{"formula": "rhombohedral K4ZnP2 (potassium zinc phosphide)", "sg": "R-3m", "xc": "Boltzmann equation in r²SCAN+rVV10", "mean lattice thermal conductivity in r2SCAN with dispersion forces at 300 K [W/(m K)]": 1.60}
{"formula": "rock-salt PbTe", "sg": "Fm-3m", "case": "temperature: 300", "observed": "thermal conductivity = 2.5 W/(m K) (300 K)", "xc": "Boltzmann equation in r²SCAN+rVV10", "mean lattice thermal conductivity in r2SCAN with dispersion forces at 300 K [W/(m K)]": 1.77, "lattice thermal conductivity in its worst direction at 300 K by the Boltzmann equation in r2SCAN [W/(m K)]": 1.77, "ratio of the best direction's lattice thermal conductivity to the worst's at 300 K by the Boltzmann equation in r2SCAN": 1.00, "mean width of the phonons, as a share of their frequency, at 300 K by the Boltzmann equation in r2SCAN [%]": 5.3, "share of the lattice thermal conductivity that is tunnelling between modes at 300 K by the Boltzmann equation in r2SCAN [%]": 6}